Simulation summary

KNaAgPS₄ (space group I4̄) | r2SCAN meta-GGA | density 2.87 g/cm³ | energy above competing phases -6 meV/atom
BeSiAsP (space group Pmm2) | LAK | net magnetic moment 0.00 μB/atom
InGaTe2, sheet, two layers, parallel, Te over a hollow | PET-MAD-S 1.6+D3(BJ) (machine-learned potential) | binding energy of the two layers 0.269 J/m²
cesium copper fluoride CsCu₂F₇ (space group Pmma) | r2SCAN meta-GGA | calculated band gap 1.51 eV
rock salt cesium fluoride | GGA-PBEsol | elastic constant C44 7.66 GPa | Poisson's ratio (Hill average) 0.315 | longitudinal speed of sound in a polycrystal 2.914 km/s | transverse speed of sound in a polycrystal 1.514 km/s | elastic Debye temperature 169.4 K; vs lab value: C44 7.03 GPa (NaCl structure), Poisson's ratio 0.318 (Voigt-Reuss-Hill average of Haussühl's measured elastic constants), Debye temperature 245 K (from measurements near half the Debye temperature)
ZrO2: monoclinic ZrO2 with 1 Nb added, and 1 O and 1 Zr removed, in charge state +1, structure 6c28d2 | r2SCAN meta-GGA | energy from the start -0.56 eV
BaGeN2 (space group Cmce) | PBE0 | band gap by PBE0 4.12 eV
LiSr(O₂)₃ (space group Pm3̄) | GGA-PBE | volume 11.7 Å³/atom
rutile GeO2 (space group P42/mnm), neutral H interstitial, 24-atom cell, Ge-rich | MACE-MPA-0 (machine-learned potential) | formation energy 0.33 eV
strontium scandium ruthenium oxide Sr₂ScRuO₆ (space group P2₁/c) | r2SCAN meta-GGA | net magnetic moment 0.00 μB/atom
lead hafnium sulfide Pb₂HfS₄ (space group Cmce) | r2SCAN meta-GGA | electronic permittivity 9.82
KMoO(PO₄)Cl (space group P4/nmm) | r2SCAN+U | density 3.05 g/cm³ | energy above competing phases -5 meV/atom